We ran r2SCAN+rVV10 on Sn4PSe3 (P2/c) and found that its selenium 4p band centre (filled states only, Fermi level at zero) is -3.44 eV. When As in place of Ge at the interface of Al(001) on Ge(001) (1.55×10¹⁴ per cm²) is calculated with DFT (r2SCAN) (remark: an idealized interface; this method failed its lab check), the energy of the substitutional solute deep inside the Ge region, relative to the primary interface site is 0.86 eV, the relative energy ΔE (Ge site, Ge atomic layer 6, main interface site = 0) is 0.68 eV, the energy change on moving the impurity from the main interface site to a substitutional site in the third atomic layer of Ge is 0.38 eV, the energy difference ΔE (substitutional site in the 2nd Ge atomic plane minus main interfacial site) is 0.19 eV, the E(Ge site, 1st atomic layer of Ge) − E(main interface site) is 0.00 eV and the energy of the substitutional solute deep inside the Al region, relative to the primary interface site is 0.81 eV. We ran hybrid DFT (HSE06) on KTlPdBr₄ (Pmmm) and found that its calculated energy gap is 2.01 eV. When B-type Ho₂Si₂O₇ is calculated with DFT (r2SCAN), the compression modulus is 141 GPa. When Ta2Co on diamond(111) is calculated with r2SCAN with HSE06 band edges (remark: this method failed its lab check), the electron Schottky barrier is 4.02 eV and the hole Schottky barrier is 1.28 eV. When Al_Mg in Mg₅ZnO₆ (C2/m) (2a position with (x, y, z) = (0, 0, 0)) is calculated with r2SCAN with HSE06 band edges, the (1+/0) level relative to the valence band maximum is 5.46 eV and the (1+/0) level's depth below the conduction band minimum is 0.04 eV. When InBiTa₂O₈ (P1̄) ((001) biaxial strain, ε∥ = +1.6%, ε⊥ = 0) is calculated with MACE-MPA-0 (machine-learned potential), the frequency of the lowest Γ-point optical mode (negative values denote imaginary frequencies) is 46.96 cm⁻¹. When Ta₈Rh (I4/mmm) is calculated with PBEsol + spin-orbit coupling, the resistivity at room temperature with current parallel to a is 32 μΩ-cm and the c-axis resistivity at room temperature is 13 μΩ-cm. We ran OFR2 on IrRhSi₂ (P2₁/m) ((010) in-plane biaxial strain of +1%) and found that its calculated energy gap is 0.00 eV. We ran r2SCAN+U on FeTa₃(PO₄)₆ (R3) and found that its Pugh's ductility index (B/G) is 1.53, its longitudinal elastic wave velocity (vl) is 5.61 km s⁻¹, its sound velocity vT (shear mode) is 3.31 km s⁻¹, its mean sound speed is 3.67 km s⁻¹, its θ_Debye is 453 K and its minimum lattice thermal conductivity is 1.2 W/mK. When Ti₂PS₂ (R3̄m) is calculated with r2SCAN+rVV10, the formation energy per atom is -1.40 eV/atom. We ran DFT (r2SCAN) on Pd at infinite dilution in fcc copper (remark: it replaces Cu) and found that its heat of solution with respect to the pure elemental solute is -0.34 eV, its dissolution energy at saturation is 0.06 eV, its volume change ΔV is 4.0 Å³ per solute atom and its strongest solute–vacancy binding energy among neighboring sites is 0.02 eV. We ran hybrid DFT (HSE06) on MgIn3GeP5 (C2221) and found that its magnetic moment is 0.00 μB/atom. When Sc₃ZrGa₁₂ (P4/mmm) is calculated with DFT (r2SCAN), the intensity reflection coefficient at 450 nm is 68 %, the intensity reflection coefficient at 550 nm is 65 %, the intensity reflection coefficient at 633 nm is 64 % and the intensity reflection coefficient at 650 nm is 64 %. We ran hybrid DFT (HSE06) on Sn₄Se₃S (Pm) and found that its calculated Eg^dir is 1.35 eV and its calculated Eg (with SOC) is 0.96 eV. Measurements on Sn4Se3S (alloy, Pnma) find a band gap of 0.99 eV (77 K) and a band gap of 0.94 eV (300 K). When PbMoF₆ (R3̄) is calculated with vdW-DF (remark: doubtful: it relaxed to a cell whose proportions differ from the given one's by over 8%), the frequency of the lowest Γ-point optical mode (negative values denote imaginary frequencies) is 71.39 cm⁻¹.